Calculated properties

| Compound | Symmetry | Case | Theory | Result | expt. |
|---|---|---|---|---|---|
| MgPb3S4 | Pm-3m | - | GGA-PBEsol | volume 24.1 Å³/atom | - |
| BaTe | F-43m | - | r²SCAN | volume 59.9 Å³/atom | BaTe (Fm-3m): volume = 42.62 Å³/atom (diffraction) |
| tetragonal Tl2Cd2Te3 | #115 | - | r²SCAN | density 6.86 g/cm³; energy above competing phases 47 meV/atom; cohesive energy 2.30 eV/atom | - |
| Ba2CoN2 | I4/mmm | - | GGA-PBE | density 5.59 g/cm³; cohesive energy 4.28 eV/atom; states at Fermi level 0.55 per eV per atom | - |
| rhombohedral perovskite BiAlO3 | - | - | r2SCAN with spin-orbit coupling | spin splitting at the valence edge in r2SCAN 26 meV; spin splitting at the conduction edge in r2SCAN 37 meV; Rashba coefficient of the conduction edge in r2SCAN 0.51 eV Å; share of the conduction edge's spins on one axis in r2SCAN 56 %; overall share of the conduction edge's spins on one axis in r2SCAN 48 % | - |
| rocksalt YSe | #225 | - | r²SCAN | volume 23.9 Å³/atom | volume = 23.19 Å³/atom (diffraction) |
| monoclinic Mn4Al5Cr3O16 | #3 | - | r2SCAN+U | energy above competing phases -1 meV/atom | - |
| tetragonal ScYAl2N4 | #99 | - | GGA-PBEsol | lowest optical phonon at the zone centre (negative if imaginary) -186.1 cm⁻¹ | - |
| alpha-MoB2 | #191 | at 15 GPa | r²SCAN | density of states within about 0.2 eV of the Fermi level 0.445 states/eV per atom; mean Fermi velocity 7.099 10⁵ m/s | - |
| cubic Re2BeSi | #225 | - | r²SCAN | formation energy 0.01 eV/atom | - |
| ferroelectric NaNO2 | - | - | GGA-PBEsol | volume 13.2 Å³/atom | volume = 13.83 Å³/atom (diffraction) |
| CuNiF6 | R32 | - | r2SCAN+U | volume 10.9 Å³/atom | - |
| monoclinic Mn2O2(SeO3) | #11 | - | r2SCAN+U+rVV10 | formation energy -1.58 eV/atom | - |
| tetragonal ordered AlAs0.5Sb0.5 | #115 | +1.5% biaxial strain in the (001) plane | PBE+D3(BJ) | electron effective mass 0.13 m_e | - |
| tetragonal SrPt2Cd2 | #123 | - | r²SCAN | density 10.31 g/cm³; energy above competing phases 13 meV/atom; cohesive energy 3.70 eV/atom; states at Fermi level 0.34 per eV per atom | - |
| tetragonal Li2BeSiO4 | #121 | - | r2SCANh | magnetic moment 0.00 μB/atom | - |
| chalcopyrite GaAs0.5P0.5 | #122 | - | r²SCAN | density 4.75 g/cm³; energy above competing phases 3 meV/atom; cohesive energy 3.47 eV/atom | - |
| monoclinic GeSi2N4 | #11 | (010) surface, 6.0 Å film | revTPSS | surface electron affinity 4.36 eV | - |
| beta-Li3Sb | - | +1.6% uniaxial strain along [110] | GGA-PBEsol | bulk modulus 33 GPa | - |
| Sr2CuTeO6 | I4/m | - | r²SCAN | largest atomic moment 0.68 μB; magnetisation 0.00 T; lead of parallel spins over the best other order -1.6 meV per magnetic atom | ordered moment = 0.69 μB (for Cu, at 1.5 K, by neutron diffraction) |
| LuGaO3 | R3c | - | HSE06 | computed band gap 5.25 eV | - |
| hexagonal AgGa | #187 | - | GGA-PBE | mean Fermi velocity 11.74 10⁵ m/s; Drude plasma energy (mean over directions) 7.707 eV; Drude plasma energy (in the basal plane) 7.660 eV; Drude plasma energy (along c) 7.801 eV; resistivity times mean free path, ρλ (mean over directions) 10.45 10⁻¹⁶ Ω m²; resistivity times mean free path, ρλ (in the basal plane) 10.50 10⁻¹⁶ Ω m² | - |
| hexagonal HfP2 | #191 | - | LDA | computed band gap 0.00 eV | - |
| tetragonal SrPt2B2C | #139 | - | PBEsol with the coupling to phonons | Sommerfeld coefficient γ 2.39 mJ/(mol K²) | - |